First-principles data

| Compound | Space group | Case | Functional | Remark | Result | lab value |
|---|---|---|---|---|---|---|
| tetragonal ZnCd2Se3 | I-4m2, tetragonal | at 3 GPa | DFT (r2SCAN) | - | V/N 25 Å³/atom | - |
| hexagonal CdSrOS | P6_3mc, hexagonal | - | DFT (r2SCAN) | - | in-plane (ab) electron effective mass 0.26 m0; electron effective mass me* along the c direction 0.33 m0 | - |
| Amm2 La4O4Se3(110) on I-42d AgInTe2(110) | - | - | r2SCAN+rVV10 | - | interfacial work of separation 0.77 J/m^2; shortest interatomic distance across the interface 2.08 Å; interface dipole -1.17 eV | - |
| rhombohedral Mo2CGe | R3m, rhombohedral | - | DFT (PBEsol) | - | lowest Γ-point phonon frequency excluding acoustic modes (imaginary reported as negative) 136.6 1/cm; ab-plane electron-phonon resistivity at 300 K 36.50 uOhm cm; e-ph resistivity at 300 K (I ∥ c) 57.53 uOhm cm; electron-phonon mass enhancement parameter λ 1.015; electron mean free path λ (300 K) 2.503 nm | - |
| rhombohedral Sn2In15Ba2 | R-3m, rhombohedral | - | DFT (r2SCAN) | - | closest In–In contact distance 3.04 Å; NN In–Sn separation 3.21 Å; NN Ba–In separation 3.72 Å | - |
| RuIn3 | P42/mnm | -1% biaxial strain in the (110) plane | DFT (r2SCAN) | without LO-TO splitting | highest optical phonon frequency at Γ 256 1/cm | - |
| FeB-type MnB | Pnma | - | PBE+D3 | - | lattice parameter along the a axis 5.387 Å; unit-cell edge length b 2.960 Å; unit-cell parameter c 4.078 Å | a = 5.539, b = 2.962, c = 4.127 Å (single crystal, 295 K, single-crystal X-ray diffraction, on the paper's own axes) |
| cubic NiFeMnSi | F-43m, cubic | - | DFT (r2SCAN) | - | average volume of manganese atoms by Bader partitioning 9.7 Å^3; average volume of iron atoms by Bader partitioning 11.2 Å^3; average volume of nickel atoms by Bader partitioning 11.5 Å^3; average volume of silicon atoms by Bader partitioning 12.2 Å^3 | - |
| monoclinic Al8Fe3 | C2/c, monoclinic | - | DFT (r2SCAN) | - | Fe 3d PDOS at EF (states/eV/Fe atom) 0.49; Al 3p PDOS at EF (states/eV/Al atom) 0.12 | - |
| hexagonal Zr5CSb3 | P6_3/mcm, hexagonal | - | DFT (r2SCAN) | - | average interband ε₂ between 800 and 2500 nm 34 | - |
| trigonal In2Te | P-3m1, trigonal | - | the RPA on the volume (on r2SCAN's orbitals) | - | V_RPA 30.17 Å³/atom | - |
| D019 Fe3Ge | P63/mmc | - | DFT (r2SCAN) | - | magnetic moment 1.9 Bohr magnetons per atom | saturation moment per atom = 1.65 μB (hexagonal D0_19 (ε), 0 K) |
| trigonal GaNb2Ti3 | P-3m1, trigonal | - | DFT (r2SCAN) | - | magnetic moment 0.0 Bohr magnetons per atom | - |
| rhombohedral RhSrBaGe | R3m, rhombohedral | -3% biaxial strain in the (0001) plane, other dimensions held | DFT (r2SCAN) | doubtful | Fermi velocity averaged over the Fermi surface 2.666 10⁵ m/s | - |
| orthorhombic ScGeSe3 | Cmc2_1, orthorhombic | - | hybrid DFT (HSE06) | - | calculated band gap Eg 0.0 eV | - |
| AgInTe2 | I-42d | - | G₀W₀@r2SCAN (with r2SCAN's spin-orbit coupling added) | - | minimum vertical band gap from one-shot GW with spin-orbit coupling 0.83 eV; calculated difference between the direct and fundamental band gaps (G0W0+SOC) 0.00 eV | - |